formula, space group, method, remark, heat of formation [eV/atom], lab value
NbMo3Se7Te, P3m1, HSE06+D3(BJ), doubtful: it includes the strain energy of another functional's geometry, -0.7, -
TiP3O9, Cc, r2SCAN+U, -, -2.6, -
SrYInBr6, P-31c, r2SCAN+rVV10, -, -1.9, -
Zr2Pt2S2Te3Se3, Cm, r2SCAN+D3(BJ), -, -0.8, -
Rb2SrCdI6, R-3, r2SCAN+rVV10, -, -1.4, -
PaFeH5, Immm, r2SCAN, -, -0.3, -
HgInPb, C2/m, HSE06, doubtful: it includes the strain energy of another functional's geometry, 0.1, -
Cu8AlSi2, Immm, r2SCAN, -, -0.1, -
Cu2ZnSnSe3Te, Cm, PBEsol, -, -0.3, -
RaSrCaSeO6, F-43m, r2SCAN, -, -2.3, -
SnGe3Si6, I-4m2, PBEsol, -, 0.1, -
NpTa3O10, Fddd, r2SCAN+U, -, -3.2, -
Cs3Au2Br, Immm, PBEsol, -, -0.7, -
InOsO4, I41md, r2SCAN, -, -1.4, -
Pd16BeBi7, P-1, r2SCAN, -, -0.2, -
HgScAu, Cmcm, HSE06, -, -0.6, -
RbGeCl2F, P2_1/m, r2SCAN+rVV10, -, -1.9, -
SnAlSe, P4/nmm, PBEsol, -, -0.1, -
CuAuF5, P-1, r2SCAN, -, -1.5, -
Cd3HgTe4, Pm, LDA, doubtful: it includes the strain energy of another functional's geometry, -0.3, -
AlB2-type TiB2, P6/mmm, PBEsol, -, -1.1, formation enthalpy = -324.1 kJ/mol (hexagonal)
KPbPS4, Pnma, r2SCAN+rVV10, -, -0.8, -
titanite-type CaSi2O5, C2/c, TM, doubtful: it includes the strain energy of another functional's geometry, -3.0, CaSi2O5 (P-1): formation enthalpy = -2483 kJ/mol (by high-temperature oxide melt calorimetry)
Na3Ba2YbBiSb2, Amm2, r2SCAN+rVV10, -, -1.0, -
SrTeSe2, Pm, r2SCAN+rVV10, -, -1.1, -
ScAl2Ga2N5, I-4m2, PBEsol, -, -1.1, -
CrVO4, Cmmm, r2SCAN, -, -2.4, -
Sc2O2IBr, C2/m, r2SCAN+rVV10, -, -3.0, -
monoclinic ThC2, -, r2SCAN+D4, -, -0.4, "formation enthalpy = -117.2 kJ/mol (monoclinic, 298 K)"
NaCuC2, P4/mmm, HSE06, -, 0.3, -
Ta2TiSi2C5, P3m1, r2SCAN+SOC, -, -0.2, -
BaInTaO5, C2/c, PBEsol, -, -2.6, -